DFT results

Formula & Space group & System & Theory & Remark & Result & lab value \\
\hline
monoclinic RbKGeSeS2 & C2/m, #12 & - & r2SCAN+rVV10 & - & electron occupation of the 4p subshell per germanium atom 2.2; electron occupation of the 4p subshell per selenium atom 4.9; VBM-referenced center of mass of the occupied Se 4p partial DOS -1.00 eV; electron occupation of the 3p subshell per sulfur atom 4.8; VBM-referenced center of mass of the occupied S 3p partial DOS -1.77 eV & - \\
Y2MgSn2 & Immm & - & DFT-r2SCAN & - & DOS at EF 0.52 per eV per atom & - \\
orthorhombic SrNiSn4 intermetallic & Cmcm, #63 & - & DFT-r2SCAN & - & DOS at EF 0.49 per eV per atom & - \\
orthorhombic ordered W0.5Mo0.5S2 & Cmm2, #35 & Mo self-interstitial (Mo_i) & r2SCAN+rVV10 with HSE06 band edges & - & photoluminescence linewidth at 300 K for recombination of a valence-band hole with the defect in charge state 0 0.19 eV & - \\
Sc3Pd2PtIn3 & P-62m & - & DFT-r2SCAN & - & hyperbolic spectral bandwidth Δ(ħω) 0.00 eV; avg. Im ε_inter for λ from 800 to 2500 nm 27 & - \\
CdI2-type GeI2 & - & - & r2SCAN50 & - & computed Eg 4.65 eV & band gap = 2.59 eV (optical measurement) \\
cubic scandium nickel rhodium silicide Sc6Ni8Rh8Si7 & Fm-3m, #225 & (210) surface plane, spin polarization neglected & DFT-r2SCAN & - & specific surface energy 2.15 J/m^2 & - \\
rhombohedral chromium iridium carbide Cr2IrC & R3m, #160 & - & DFT-r2SCAN & - & Im ε_inter at ħω = 0.5 eV 98; Im ε_inter at ħω = 0.75 eV 58; Im ε_inter at ħω = 1 eV 50; Im ε_inter at ħω = 1.25 eV 48; Im ε_inter at ħω = 1.5 eV 43; Im ε_inter at ħω = 2 eV 42 & - \\
rhombohedral yttrium palladium boride Y2Pd6B & R-3m, #166 & - & r2SCAN+SOC & - & computed Eg 0.00 eV & - \\
monoclinic C4H7Cl3O & P21/c, #14 & - & r2SCAN+rVV10 & - & distance to the convex hull 195 meV atom⁻¹; energy of cohesion 3.94 eV/atom; volumetric mass density 1.59 g/cc & - \\
B1 YbTe & - & - & HSEsol & - & computed Eg 1.11 eV & band gap = 1.7 eV (lower end of a quoted experimental range) \\
orthorhombic CuS2F & C2221, #20 & - & r2SCAN+SOC & The undoped crystal's own electrons and holes change the coefficient by 10 μV/K or more up to 10²¹ per cm³ at 300 K, up to 10²¹ at 600 K and up to 10²¹ at 900 K, and the second set's often at heavier doping and lower temperature too. Those values, of which some even have their sign reversed, hang on the overlap, and on giving electrons and holes the same relaxation time. r2SCAN can close a real gap. HSE06 gives these bands no gap & σ/τ (undoped, 300 K) 87 ×10¹⁸ per Ω m s; σ/τ (undoped, 600 K) 88 ×10¹⁸ per Ω m s; σ/τ (undoped, 900 K) 89 ×10¹⁸ per Ω m s & - \\
cubic Au3Cd intermetallic & Pm-3m, #221 & - & DFT-r2SCAN & - & Im ε_inter at ħω = 3 eV 7.9; Im ε_inter at ħω = 5 eV 4.0 & - \\
hexagonal YCuSn intermetallic & P63mc, #186 & - & DFT-r2SCAN & - & average volume per atom 21.5 Å3/atom & - \\
rhombohedral La2MgSiO6 & R-3, #148 & - & DFT-HSE06 & - & computed Eg (direct) 5.61 eV; computed SOC-corrected band gap 5.41 eV & - \\
monoclinic NaScGe2O6 & C2/c, #15 & - & DFT-r2SCAN & - & specific heat capacity at constant volume cV (T = 298 K) 0.598 J g⁻¹ K⁻¹ & - \\
tetragonal calcium palladium phosphide CaPd4P3 & P4/mmm, #123 & - & DFT-r2SCAN & - & average volume per atom 16.1 Å3/atom & - \\
wurtzite AlN & P63mc, #186 & Zn incorporated on the Al sublattice (Zn_Al) & DD-RSH-CAM & further charges may be stable & photoluminescence linewidth at 300 K for recombination of a conduction-band electron with the defect in charge state 0 0.63 eV & - \\
kesterite Cu2ZnGeS4 & I-4, #82 & - & DFT-HSE06 & - & computed Eg (direct) 2.00 eV; computed SOC-corrected band gap 2.00 eV; volumetric mass density 4.31 g/cc; formation energy with respect to competing phases -19 meV atom⁻¹ & band gap = 2.25 eV (single crystal, spectroscopic ellipsometry at room temperature); Cu2ZnGeS4 (orthorhombic wurtz-stannite, Pmn21): density = 4.35 g/cm³ (calculated from X-ray cell) \\
ZnGa2GeN4 & Pmn21 & temperature: 300, grain: 20 & DFT-r2SCAN & - & largest principal value of the r2SCAN BTE lattice thermal conductivity tensor at 300 K 95.43 W/mK; isotopically pure average lattice thermal conductivity at 300 K (r2SCAN, BTE) 99.88 W/mK; four-phonon scattering rate of heat-carrying phonons normalized to their total rate at 300 K (Boltzmann equation, r2SCAN functional) 3.5 %; κ-weighted median phonon MFP (r2SCAN, BTE, 300 K) 576.9 nm; a-axis lattice thermal conductivity at 300 K (r2SCAN, phonon BTE) 89.43 W/mK; b-axis κl at T = 300 K obtained by solving the BTE with the r²SCAN functional 89.28 W/mK & - \\
orthorhombic YGa2Sn2 intermetallic & Cmcm, #63 & - & DFT-r2SCAN & - & EFG Vzz (Y) -2.34 ×10²¹ V/m²; Y-site field-gradient asymmetry parameter 0.35 & - \\
triclinic cesium copper fluoride Cs3CuF6 & P-1, #2 & under 2 GPa pressure & DFT-HSE06 & - & magnetic moment per atom 0.20 μ_B/atom & - \\
hexagonal GdCdGa intermetallic & P-62m, #189 & - & DFT-r2SCAN & - & E_f -0.57 eV/atom & - \\
Sn2VF6 & C2/c & - & r2SCAN+U & - & me* 1.30 mₑ & - \\